DFT results

When orthorhombic Sr4FeIrO8 (space group Cmmm) is calculated with HSE06 hybrid DFT, the max abs(m) in Fe atomic spheres is 3.99 μ_B, the max abs(m) in Ir atomic spheres is 0.94 μ_B and the max abs(m) in O atomic spheres is 0.19 μ_B.

We ran HSE06 hybrid DFT on Mg2AlTi3S8 (space group R-3m) and found that its max abs(m) in Ti atomic spheres is 0.81 μ_B.

When orthorhombic Ti2I3Cl3 (space group Amm2) is calculated with HSE06 hybrid DFT, the max abs(m) in Ti atomic spheres is 0.76 μ_B.

We ran HSE06 hybrid DFT on rhombohedral Li2WCl6 (space group R-3) and found that its max abs(m) in W atomic spheres is 1.23 μ_B.

When rhombohedral BaSc(BO3)2 (space group R-3) is calculated with HSE06 hybrid DFT, the max abs(m) in O atomic spheres is 0.12 μ_B.

We ran HSE06 hybrid DFT on Ni3TeO6 (space group R3) and found that its max abs(m) in Ni atomic spheres is 1.71 μ_B. As measured, Ni3TeO6 (R3) has an ordered moment of 2.03 μB (for Ni, neutron powder diffraction).

When orthorhombic Ni2VBO6 (space group Pnma) is calculated with HSE06 hybrid DFT, the max abs(m) in Ni atomic spheres is 1.68 μ_B.

When trigonal K2HgF6 (space group P-3m1) is calculated with HSE06 hybrid DFT, the max abs(m) in Hg atomic spheres is 0.59 μ_B and the max abs(m) in F atomic spheres is 0.24 μ_B.

We ran HSE06 hybrid DFT on tetragonal NiPaIrO6 (space group P4_2nm) and found that its max abs(m) in Ni atomic spheres is 1.70 μ_B, its max abs(m) in Ir atomic spheres is 0.87 μ_B and its max abs(m) in O atomic spheres is 0.13 μ_B.

When orthorhombic MnSe2O5 (space group Pbcn) is calculated with HSE06 hybrid DFT, the max abs(m) in Mn atomic spheres is 4.29 μ_B.

When monoclinic Cu2NiF9 (space group C2) is calculated with HSE06 hybrid DFT, the max abs(m) in Ni atomic spheres is 2.25 μ_B and the max abs(m) in Cu atomic spheres is 1.29 μ_B.

When C12H12Cl2CuN8O8 (space group C2/m) is calculated with HSE06 hybrid DFT, the max abs(m) in Cu atomic spheres is 0.73 μ_B.

When Ni2FeSnO6 (space group R3) is calculated with HSE06 hybrid DFT, the max abs(m) in Fe atomic spheres is 4.01 μ_B, the max abs(m) in Ni atomic spheres is 1.47 μ_B and the max abs(m) in O atomic spheres is 0.13 μ_B.

We ran HSE06 hybrid DFT on TlMnH2Cl8 (space group C2/m) and found that its max abs(m) in Mn atomic spheres is 3.73 μ_B.

When orthorhombic Ta(PO4)2 (space group Pnma) is calculated with HSE06 hybrid DFT, the max abs(m) in O atomic spheres is 0.49 μ_B.

When trigonal BaCoPuO6 (space group P-31c) is calculated with HSE06 hybrid DFT, the max abs(m) in Pu atomic spheres is 1.36 μ_B and the max abs(m) in O atomic spheres is 0.10 μ_B.

When orthorhombic RbSr2CoO4 (space group Cmcm) is calculated with HSE06 hybrid DFT, the max abs(m) in Co atomic spheres is 2.80 μ_B and the max abs(m) in O atomic spheres is 0.26 μ_B.

When triclinic KBa2MnCl8 (space group P-1) is calculated with HSE06 hybrid DFT, the max abs(m) in Mn atomic spheres is 3.74 μ_B.

We ran HSE06 hybrid DFT on trigonal RbYVBr6 (space group P-31c) and found that its max abs(m) in V atomic spheres is 2.60 μ_B.

We ran HSE06 hybrid DFT on tetragonal Fr4OsO4 (space group I4/m) and found that its max abs(m) in Os atomic spheres is 0.86 μ_B and its max abs(m) in O atomic spheres is 0.13 μ_B.

When orthorhombic Sr4Fe6O13 (space group Iba2) is calculated with HSE06 hybrid DFT, the max abs(m) in Fe atomic spheres is 3.85 μ_B and the max abs(m) in O atomic spheres is 0.22 μ_B.

When triclinic C16H17CuNO4S (space group P-1) is calculated with HSE06 hybrid DFT, the max abs(m) in Cu atomic spheres is 0.75 μ_B.

When monoclinic W(PO4)F (space group C2/c) is calculated with HSE06 hybrid DFT, the max abs(m) in W atomic spheres is 0.94 μ_B.

When Sr2YMn3O8 (space group P4/mmm) is calculated with HSE06 hybrid DFT, the max abs(m) in Mn atomic spheres is 3.55 μ_B.